First-principles data

hexagonal GaNiTi (#189), -1% (10-10) biaxial strain by MACE-MPA-0 (machine-learned potential) -> E<sub>strain</sub> 1.771 meV per atom, mean in-plane stress (negative in compression) -2.075 GPa
orthorhombic CuTl<sub>2</sub>RbO<sub>2</sub> (#58) by r²SCAN+rVV10 -> density-of-states mass of conduction electrons 0.52 m₀, conduction band effective density of states N<sub>c</sub> at 300 K 9.4e+18 per cm³, energy of the next conduction band above the lowest one 0.57 eV, effective mass of holes 3.6 m₀, hole density-of-states effective mass 5.7 m₀, effective valence band density of states (300 K) 3.4e+20 per cm³
triclinic Ti<sub>3</sub>La<sub>4</sub>O<sub>12</sub> (#2) by r²SCAN -> band-gap shift per unit pressure -9.0 meV/GPa, calculated V(dE_g/dV) 1.14 eV, bulk modulus B 127 GPa
Cd2Mg3S3Se2 (Imm2) by HSE -> formation enthalpy -1.21 eV/atom
P4/nmm LaSF(001) on F-43m GaP(110) by r²SCAN+rVV10 with HSE06 band edges -> VBO (LaSF relative to GaP) -1.68 eV, CBO (LaSF relative to GaP) -1.54 eV
rhombohedral Sc<sub>4</sub>Ba<sub>3</sub>O<sub>9</sub>(02-27) slab (#148) by r²SCAN (remark: perhaps lowered by a distortion) -> surface energy σ 1.07 J m⁻²
Sc5Ta (Amm2) by r²SCAN -> G-modulus 36.6 GPa, modulus of elasticity in tension 93.6 GPa, Poisson coefficient 0.28, density 4.87 g/cc, bulk modulus B 70.6 GPa, universal elastic anisotropy index 0.14
monoclinic PdMnSb<sub>6</sub> (#12) by r²SCAN+rVV10 -> mean atomic volume 26.3 A^3/atom
orthorhombic CuCaSrSi<sub>3</sub> (#69) by r²SCAN -> DOS(E<sub>F</sub>) 0.14 per eV per atom
orthorhombic In<sub>4</sub>Ni<sub>2</sub>LaCa (#38) by r²SCAN -> mean imaginary dielectric constant ε₂ due to interband transitions at wavelengths of 800 to 2500 nm 33
tetragonal PtYAsO (#129) by r²SCAN -> spectral reflectance R(λ) at 450 nm 35 %, spectral reflectance R(λ) at 550 nm 19 %, spectral reflectance R(λ) at 633 nm 15 %, spectral reflectance R(λ) at 650 nm 16 %
orthorhombic Ag<sub>10</sub>YSr (#47) by r²SCAN -> mean atomic volume 20.9 A^3/atom
orthorhombic GaCaRbTe<sub>3</sub> (#63) by r²SCAN+rVV10 -> mean net atomic charge of Rb from Bader analysis 0.80 e, mean net atomic charge of Ca from Bader analysis 1.46 e, mean net atomic charge of Ga from Bader analysis 0.65 e, mean net atomic charge of Te from Bader analysis -0.97 e
orthorhombic Ca<sub>5</sub>GeBi<sub>2</sub> (#62) by r²SCAN shifted to the HSE06 gap+SOC -> calculated absorption edge offset above E<sub>g</sub> 0.29 eV, lowest photon energy with direct absorption coefficient α<sub>dir</sub> ≥ 10 μm⁻¹ 1.43 eV, coefficient of direct absorption for 589 nm light 37 per μm, ideal solar cell efficiency for a 0.5 μm thick absorber with direct absorption only 9.9 %
LaSe2 (P21/c) by r²SCAN+rVV10 and r²SCAN -> electron Fröhlich coupling constant 0.930, electron polaron binding energy E<sub>p</sub> 18 meV, electron effective mass including polaronic renormalisation 0.48 m₀, effective longitudinal optical phonon frequency 19 meV
orthorhombic ZrSc<sub>2</sub>P (#63) by r²SCAN -> 3d-projected electron count per Sc site in the occupied bands 1.9, mean energy of the filled scandium 3d states measured from the Fermi level -1.44 eV, 4d-projected electron count per Zr site in the occupied bands 3.2, mean energy of the filled zirconium 4d states measured from the Fermi level -1.34 eV, 3p-projected electron count per P site in the occupied bands 4.0, mean energy of the filled phosphorus 3p states measured from the Fermi level -3.80 eV
Sr2ZnMoO6 (I4/m) by r²SCAN -> mean atomic volume 12.4 A^3/atom; vs expt.: volume = 12.46 Å³/atom (diffraction)
monoclinic ZrCl<sub>4</sub> (#13) by r²SCAN+rVV10 and r²SCAN -> wavenumber ν̃ of the most intense IR line 286 1/cm, band strength A of the most intense IR absorption 284 km/mol, sum of IR intensities 1077 km/mol, maximum polar LO phonon wavenumber 432 1/cm
orthorhombic SnO<sub>2</sub> (#61) by GGA-PBEsol -> lowest ω<sub>opt</sub>(Γ) (< 0 if imaginary) 85.34 1/cm
hexagonal InZnRh (#189) by r²SCAN -> interband part of Im ε(ω) at a photon energy of 0.5 eV 104, interband part of Im ε(ω) at a photon energy of 0.75 eV 37, interband part of Im ε(ω) at a photon energy of 1 eV 26, interband part of Im ε(ω) at a photon energy of 1.25 eV 22, interband part of Im ε(ω) at a photon energy of 1.5 eV 22, interband part of Im ε(ω) at a photon energy of 2 eV 19
Mg2Si (Pnma) by r²SCAN -> ρ<sub>a</sub>(300 K) 47 micro-ohm cm, b-axis resistivity at 300 K 56 micro-ohm cm, electrical resistivity along the c axis at 300 K 83 micro-ohm cm
orthorhombic VBa<sub>2</sub>O<sub>3</sub>H (#71) by r²SCAN -> bulk elastic modulus 100 GPa
Hf2Al4C5 (R-3m) by r²SCAN -> mean atomic volume 11.8 A^3/atom
interface between Mo<sub>3</sub>Si and AlAs (001) by r²SCAN -> specific interfacial energy 1.74 J m⁻²
orthorhombic Cd<sub>4</sub>Au<sub>3</sub> (#71) by PET-OMat-S (machine-learned potential) -> shear modulus (VRH average) 11.04 GPa, E<sub>VRH</sub> 31.59 GPa, Voigt-Reuss-Hill Poisson ratio ν<sub>VRH</sub> 0.431, longitudinal wave velocity of the polycrystalline aggregate 2.719 km/s, transverse sound velocity v<sub>t</sub> of the polycrystalline aggregate 0.945 km/s, Debye temperature from elastic constants 117.9 K
tetragonal SnSr<sub>4</sub>Te<sub>5</sub> (#79) by r²SCAN+rVV10 -> c<sub>v</sub> at 298 K 0.221 J/g·K
P21/m ZrS3(001) on Pnma Sr3GeO(100) by r²SCAN+rVV10 -> work of separation 1.30 J m⁻², shortest nearest-neighbor distance across the interface 2.85 angstrom
rhombohedral Sc<sub>3</sub>KSe<sub>4</sub> (#166) by r²SCAN -> G-modulus 34 GPa, modulus of elasticity in tension 85 GPa
SrMgZn2In2 (P-3m1) by r²SCAN -> spectral reflectance R(λ) at 450 nm 67 %, spectral reflectance R(λ) at 550 nm 64 %, spectral reflectance R(λ) at 633 nm 62 %, spectral reflectance R(λ) at 650 nm 62 %
orthorhombic TiAl<sub>2</sub>O<sub>5</sub> (#58), +1% (010) biaxial strain by r²SCAN -> electron band mass 2.27 m₀
triclinic WV<sub>7</sub>Cu<sub>16</sub>Cs<sub>8</sub>Se<sub>32</sub> (#1) by r²SCAN+rVV10 -> G-modulus 10 GPa, modulus of elasticity in tension 27 GPa
Mg3NiO4 (Pm-3m) by spin-polarised G0W0 from HSE06 (with r²SCAN+U's spin-orbit coupling added) -> exchange splitting of the conduction band minimum from G0W0 on top of HSE06 including spin-orbit coupling 0.00 eV, G0W0(HSE06) quasiparticle gap including SOC 6.25 eV, separation between the CBM and the lowest empty d state in spin-orbit-corrected one-shot GW starting from HSE06 0.00 eV